First-principles data

We ran r²SCAN on Nb2WMo2 in No. 63 and found that its energy above hull (E_hull) is 23 meV per atom, its cohesion energy is 6.51 eV atom⁻¹, its total density of states (TDOS) at E_F is 0.52 per eV per atom, its bare linear specific-heat coefficient γ_b is 6.05 mJ/(mol K²), its density is 11.28 g cm⁻³ and its DFT+SOC formation energy is -0.090 eV atom⁻¹. We ran r²SCAN on SrPtAuSb2 in No. 11 and found that its energy above hull (E_hull) is 45 meV per atom, its cohesion energy is 3.96 eV atom⁻¹, its total density of states (TDOS) at E_F is 0.27 per eV per atom, its bare linear specific-heat coefficient γ_b is 3.15 mJ/(mol K²), its density is 9.83 g cm⁻³ and its DFT+SOC formation energy is -0.754 eV atom⁻¹. We ran r²SCAN on NbPt5Al4 in No. 47 and found that its energy above hull (E_hull) is 97 meV per atom, its cohesion energy is 5.85 eV atom⁻¹, its total density of states (TDOS) at E_F is 0.40 per eV per atom, its bare linear specific-heat coefficient γ_b is 9.5 mJ/(mol K²), its density is 13.2 g cm⁻³ and its DFT+SOC formation energy is -0.905 eV atom⁻¹. We ran r²SCAN on Zr2CSe MAX phase and found that its energy above hull (E_hull) is 0.0 meV per atom, its cohesion energy is 6.77 eV atom⁻¹, its total density of states (TDOS) at E_F is 0.17 per eV per atom, its bare linear specific-heat coefficient γ_b is 1.60 mJ/(mol K²) and its density is 6.88 g cm⁻³. We ran r²SCAN on ScV2Ru5B2 in Cmmm and found that its energy above hull (E_hull) is 0.0 meV per atom, its cohesion energy is 6.26 eV atom⁻¹, its total density of states (TDOS) at E_F is 0.51 per eV per atom, its bare linear specific-heat coefficient γ_b is 12.0 mJ/(mol K²) and its density is 8.93 g cm⁻³. We ran r²SCAN on CrRuAs in No. 189 and found that its energy above hull (E_hull) is 30 meV per atom, its cohesion energy is 4.49 eV atom⁻¹, its total density of states (TDOS) at E_F is 0.50 per eV per atom, its bare linear specific-heat coefficient γ_b is 3.57 mJ/(mol K²) and its density is 8.57 g cm⁻³. When Y2Rh3PdGa4 in No. 115 is calculated with r²SCAN, the energy above hull (E_hull) is 23 meV per atom, the cohesion energy is 4.86 eV atom⁻¹, the total density of states (TDOS) at E_F is 0.49 per eV per atom, the bare linear specific-heat coefficient γ_b is 11.7 mJ/(mol K²) and the density is 8.13 g cm⁻³. When Ag5Au in No. 189 is calculated with r²SCAN, the energy above hull (E_hull) is 7 meV per atom, the cohesion energy is 3.00 eV atom⁻¹, the total density of states (TDOS) at E_F is 0.27 per eV per atom, the bare linear specific-heat coefficient γ_b is 3.78 mJ/(mol K²), the density is 11.74 g cm⁻³ and the DFT+SOC formation energy is -0.034 eV atom⁻¹. When CaY2Sc in No. 160 is calculated with r²SCAN, the energy above hull (E_hull) is 109 meV per atom, the cohesion energy is 3.48 eV atom⁻¹, the total density of states (TDOS) at E_F is 0.83 per eV per atom, the bare linear specific-heat coefficient γ_b is 7.84 mJ/(mol K²) and the density is 3.31 g cm⁻³. When NiVSe3 in No. 40 is calculated with r²SCAN+rVV10, the energy above hull (E_hull) is 154 meV per atom, the cohesion energy is 4.13 eV atom⁻¹, the total density of states (TDOS) at E_F is 0.61 per eV per atom, the bare linear specific-heat coefficient γ_b is 7.20 mJ/(mol K²) and the density is 5.49 g cm⁻³. We ran r²SCAN+rVV10 on Rb2NaCu2Cl6 in C2/m and found that its energy above hull (E_hull) is 48 meV per atom, its cohesion energy is 3.26 eV atom⁻¹, its total density of states (TDOS) at E_F is 0.51 per eV per atom, its bare linear specific-heat coefficient γ_b is 13.3 mJ/(mol K²) and its density is 3.00 g cm⁻³. We ran r²SCAN on CoGaGe in F-43m and found that its energy above hull (E_hull) is 77 meV per atom, its cohesion energy is 3.87 eV atom⁻¹, its total density of states (TDOS) at E_F is 0.61 per eV per atom, its bare linear specific-heat coefficient γ_b is 4.35 mJ/(mol K²) and its density is 7.67 g cm⁻³. When Ag7CuF12 in No. 148 is calculated with r²SCAN, the energy above hull (E_hull) is 73 meV per atom, the cohesion energy is 3.01 eV atom⁻¹, the total density of states (TDOS) at E_F is 0.26 per eV per atom, the bare linear specific-heat coefficient γ_b is 12.4 mJ/(mol K²) and the density is 6.09 g cm⁻³. When Co3Sn5Ge in No. 12 is calculated with r²SCAN, the energy above hull (E_hull) is 110 meV per atom, the cohesion energy is 3.73 eV atom⁻¹, the total density of states (TDOS) at E_F is 0.25 per eV per atom, the bare linear specific-heat coefficient γ_b is 5.40 mJ/(mol K²), the density is 7.54 g cm⁻³ and the DFT+SOC formation energy is 0.088 eV atom⁻¹. We ran r²SCAN on Fe3Ni13 in No. 187 and found that its energy above hull (E_hull) is 20 meV per atom, its cohesion energy is 4.73 eV atom⁻¹, its total density of states (TDOS) at E_F is 0.74 per eV per atom, its bare linear specific-heat coefficient γ_b is 28.0 mJ/(mol K²) and its density is 8.97 g cm⁻³. When La2PdGe in P21/m is calculated with r²SCAN, the energy above hull (E_hull) is 47 meV per atom, the cohesion energy is 4.85 eV atom⁻¹, the total density of states (TDOS) at E_F is 0.37 per eV per atom, the bare linear specific-heat coefficient γ_b is 3.52 mJ/(mol K²) and the density is 7.02 g cm⁻³. We ran r²SCAN on LaCuZn in Pnma and found that its energy above hull (E_hull) is 7 meV per atom, its cohesion energy is 3.39 eV atom⁻¹, its total density of states (TDOS) at E_F is 0.57 per eV per atom, its bare linear specific-heat coefficient γ_b is 4.02 mJ/(mol K²) and its density is 7.12 g cm⁻³. We ran r²SCAN on Y2Mg3In in No. 69 and found that its energy above hull (E_hull) is 52 meV per atom, its cohesion energy is 2.89 eV atom⁻¹, its total density of states (TDOS) at E_F is 0.68 per eV per atom, its bare linear specific-heat coefficient γ_b is 9.66 mJ/(mol K²) and its density is 3.91 g cm⁻³. When MgZnAl4 in No. 36 is calculated with r²SCAN, the energy above hull (E_hull) is 76 meV per atom, the cohesion energy is 2.89 eV atom⁻¹, the total density of states (TDOS) at E_F is 0.35 per eV per atom, the bare linear specific-heat coefficient γ_b is 4.92 mJ/(mol K²) and the density is 3.29 g cm⁻³. We ran r²SCAN on HfVN in No. 129 and found that its energy above hull (E_hull) is 0.0 meV per atom, its cohesion energy is 6.64 eV atom⁻¹, its total density of states (TDOS) at E_F is 0.33 per eV per atom, its bare linear specific-heat coefficient γ_b is 2.31 mJ/(mol K²), its density is 10.88 g cm⁻³ and its DFT+SOC formation energy is -1.365 eV atom⁻¹. We ran r²SCAN+rVV10 on In2GaBi in No. 11 and found that its energy above hull (E_hull) is 78 meV per atom, its cohesion energy is 2.66 eV atom⁻¹, its total density of states (TDOS) at E_F is 0.46 per eV per atom, its bare linear specific-heat coefficient γ_b is 4.32 mJ/(mol K²), its density is 8.17 g cm⁻³ and its DFT+SOC formation energy is 0.054 eV atom⁻¹. We ran r²SCAN+rVV10 on SnSb3 in No. 25 and found that its energy above hull (E_hull) is 22 meV per atom, its cohesion energy is 2.95 eV atom⁻¹, its total density of states (TDOS) at E_F is 0.44 per eV per atom, its bare linear specific-heat coefficient γ_b is 4.12 mJ/(mol K²), its density is 6.84 g cm⁻³ and its DFT+SOC formation energy is 0.017 eV atom⁻¹. We ran r²SCAN on V6RuIr5 in No. 65 and found that its energy above hull (E_hull) is 64 meV per atom, its cohesion energy is 6.33 eV atom⁻¹, its total density of states (TDOS) at E_F is 0.97 per eV per atom, its bare linear specific-heat coefficient γ_b is 27.4 mJ/(mol K²), its density is 13.8 g cm⁻³ and its DFT+SOC formation energy is -0.498 eV atom⁻¹. We ran r²SCAN on Ca2HfPt4Ga3 in No. 115 and found that its energy above hull (E_hull) is 48 meV per atom, its cohesion energy is 5.15 eV atom⁻¹, its total density of states (TDOS) at E_F is 0.51 per eV per atom, its bare linear specific-heat coefficient γ_b is 12.0 mJ/(mol K²), its density is 10.75 g cm⁻³ and its DFT+SOC formation energy is -0.960 eV atom⁻¹. When SrYPt2Ga2 in No. 164 is calculated with r²SCAN, the energy above hull (E_hull) is 16 meV per atom, the cohesion energy is 4.87 eV atom⁻¹, the total density of states (TDOS) at E_F is 0.53 per eV per atom, the bare linear specific-heat coefficient γ_b is 7.44 mJ/(mol K²), the density is 8.89 g cm⁻³ and the DFT+SOC formation energy is -1.031 eV atom⁻¹. We ran r²SCAN+rVV10 on Sn3Te2Se in No. 15 and found that its energy above hull (E_hull) is 29 meV per atom, its cohesion energy is 3.34 eV atom⁻¹, its total density of states (TDOS) at E_F is 0.006 per eV per atom, its bare linear specific-heat coefficient γ_b is 0.084 mJ/(mol K²), its density is 6.36 g cm⁻³ and its DFT+SOC formation energy is -0.308 eV atom⁻¹. When La3P2 in No. 166 is calculated with r²SCAN+rVV10, the energy above hull (E_hull) is 37 meV per atom, the cohesion energy is 5.38 eV atom⁻¹, the total density of states (TDOS) at E_F is 0.36 per eV per atom, the bare linear specific-heat coefficient γ_b is 4.30 mJ/(mol K²) and the density is 5.06 g cm⁻³. We ran r²SCAN on La2Mg2Al15 in No. 166 and found that its energy above hull (E_hull) is 6 meV per atom, its cohesion energy is 3.63 eV atom⁻¹, its total density of states (TDOS) at E_F is 0.47 per eV per atom, its bare linear specific-heat coefficient γ_b is 21.1 mJ/(mol K²) and its density is 3.38 g cm⁻³. We ran r²SCAN on ScPd5Te in No. 123 and found that its energy above hull (E_hull) is 17 meV per atom, its cohesion energy is 4.47 eV atom⁻¹, its total density of states (TDOS) at E_F is 0.47 per eV per atom, its bare linear specific-heat coefficient γ_b is 7.84 mJ/(mol K²), its density is 9.58 g cm⁻³ and its DFT+SOC formation energy is -0.630 eV atom⁻¹. When Ti3Ir in No. 225 is calculated with r²SCAN, the energy above hull (E_hull) is 0.0 meV per atom, the cohesion energy is 5.92 eV atom⁻¹, the total density of states (TDOS) at E_F is 0.55 per eV per atom, the bare linear specific-heat coefficient γ_b is 5.16 mJ/(mol K²), the density is 8.92 g cm⁻³ and the DFT+SOC formation energy is -0.626 eV atom⁻¹. When Ti3Ir (Pm-3n) is measured, the Sommerfeld coefficient is 22.48 mJ/(mol K²) (from the heat capacity, on a polycrystal). We ran r²SCAN on MnP-type iron(III) phosphide (FeP) and found that its energy above hull (E_hull) is 0.0 meV per atom, its cohesion energy is 4.47 eV atom⁻¹, its total density of states (TDOS) at E_F is 0.10 per eV per atom, its bare linear specific-heat coefficient γ_b is 0.48 mJ/(mol K²) and its density is 6.36 g cm⁻³. As measured, it has a density of 6.07 g/cm³ (orthorhombic). When Ti2CoIr in No. 123 is calculated with r²SCAN, the energy above hull (E_hull) is 27 meV per atom, the cohesion energy is 6.01 eV atom⁻¹, the total density of states (TDOS) at E_F is 0.47 per eV per atom, the bare linear specific-heat coefficient γ_b is 4.40 mJ/(mol K²), the density is 10.19 g cm⁻³ and the DFT+SOC formation energy is -0.704 eV atom⁻¹.